Calculated properties

Task: estimate the r²SCAN result for Pd6Au5Te in Immm.
Answer: absorption of a small sphere in water (400 to 700 nm) 20 μm²/μm³ and absorption of a small sphere in water (700 to 1350 nm) 4.6 μm²/μm³

Task: estimate the r²SCAN result for Co8 Ga1 Mn4 Si3 in R-3m, #166.
Answer: resistivity times mean free path along worst axis 19.8 ×10⁻¹⁶ Ω m² and spin polarisation of current 97 %

Q: What does r²SCAN give for Bi1 Ge2 Pd8 in C2/m, #12?
A: The mean Bader charge (Pd) is -0.20 e, the mean Bader charge (Ge) is 0.53 e and the mean Bader charge (Bi) is 0.55 e.

Task: estimate the GGA-PBEsol result for ordered Hf1.5Zr0.5S in P-3m1, #164.
Answer: volume 19.0 Å³ per atom

Task: estimate the r²SCAN result for Cu1 Mn1 S4 Sb1 in Imma, #74.
Answer: computed band gap 0.00 eV

Task: estimate the r²SCAN result for B4 Mn5 Sc2 in Fmmm, #69.
Answer: elastic constant (C11) 283 GPa, elastic constant (C12) 68.5 GPa, elastic constant (C13) 97.8 GPa, elastic constant (C22) 248 GPa, elastic constant (C23) 160 GPa and elastic constant (C33) 329 GPa

Experimentally, GeSe (Pnma) has a smallest direct gap of 1.15 eV (single crystal, room-temperature absorption). Experimentally, GeSe (orthorhombic, Pnma) has a band gap of 1.1 eV (indirect).
Task: estimate the HSE result for rock-salt GeSe.
Answer: computed least direct gap 0.15 eV, computed band gap with spin-orbit coupling 0.12 eV and computed least direct gap with spin-orbit coupling 0.12 eV

Q: What does r²SCAN give for B3 Co1 Fe3 in Cmcm, #63?
A: The largest atomic moment is 2.38 μB, the magnetisation is 1.41 T, the size of the spin polarisation at Fermi level is 43 % and the lead of parallel spins over the best other order is 45 meV per magnetic atom.